Computed values

* KLiZnTe2 (space group I-4m2): HSE06 computed bandgap energy 2.39 eV
* BaScSnS (space group Cmcm, #63): r²SCAN computed bandgap energy 0.00 eV
* Pb2STe (space group C2/m), (010) surface, 17.6 Å film: HSE06@PBE computed bandgap energy 1.18 eV
* LaYO3 (lanthanum yttriate) (space group P3m1, #156), P = 3 GPa: PBE0 computed bandgap energy 6.36 eV
* RbInCrF4 (space group Cm): r2SCANh computed bandgap energy 2.94 eV
* ZnGeN2 (zinc germanium dinitride) (space group R-3m, #166), -3.6% (0001) biaxial strain, out-of-plane dimension fixed: PBE0@PBE computed bandgap energy 3.08 eV; vs measured: unstrained ZnGeN2 (Pna21): band gap 3.2 eV
* TmBiO3 (space group R3c, #161): HSE06 (remark: 4f levels left out) computed bandgap energy 4.30 eV
* PtGeBr6 (space group R-3, #148): HSE06 computed bandgap energy 1.64 eV
* wurtzite gallium monophosphide: HSE06@PBE computed bandgap energy 2.16 eV; vs measured: GaP (P63mc): band gap 2.19 eV (nanostructure, film, 10 K, photoluminescence excitation)
* GaAlAsSb (space group P3m1, #156), uniaxially strained by +0.8% along [0001]: GW (G0W0@PBE) computed bandgap energy 0.76 eV
* InTe (indium(II) telluride) (space group P63/mmc, #194), sheet, layer count 3: HSE06 computed bandgap energy 1.43 eV; vs measured: InTe (P63/mmc): band gap 2.1 eV (film, 1 layer, scanning tunnelling spectroscopy)
* KCd4As3 (space group R-3m, #166): r2SCAN+rVV10 computed bandgap energy 0.00 eV
* CeNi3Cu2 (space group P6/mmm, #191): r²SCAN computed bandgap energy 0.00 eV
* Heusler ZrNi2Ga: r²SCAN computed bandgap energy 0.00 eV; vs measured: band gap 0 eV (a metal, no gap)
* ordered Rb0.5Na0.5Au (space group I4/mcm, #140): HSE06 computed bandgap energy 0.59 eV
* YGa2 (space group P6/mmm, #191), biaxial ε_∥ = +3.6%, (0001) plane: GGA-PBE computed bandgap energy 0.00 eV; vs measured: unstrained YGa2 (C32, P6/mmm): band gap 0 eV (a metal, no gap)
* Tl2TiO3 (space group Pnma): HSE06 computed bandgap energy 2.86 eV
* cubic perovskite CsHgF3: PBE0 computed bandgap energy 3.17 eV
* InP (indium monophosphide): PW91 computed bandgap energy 0.60 eV; vs measured: band gap 1.35 eV (sphalerite, at Γ)
* MoSeS (space group P-3m1): HSE06 computed bandgap energy 1.29 eV; vs measured: MoSeS (P3m1): optical gap 1.78 eV (film, 1 layer, 0 K, photoluminescence of the neutral exciton)
* marcasite ferrous disulfide (space group Pnnm, #58): PBE0 (remark: doubtful: the step to a band edge, which was taken from another method's bands, may not hold here) computed bandgap energy 2.81 eV
* SnSi2 (space group C2/m): rev-vdW-DF2 computed bandgap energy 0.25 eV
* Sc2HfNi2Ge3 (space group Cmcm, #63): r²SCAN computed bandgap energy 0.00 eV
* hollandite-type KIr4O8 (space group I4/m, #87): GGA-PBE computed bandgap energy 0.00 eV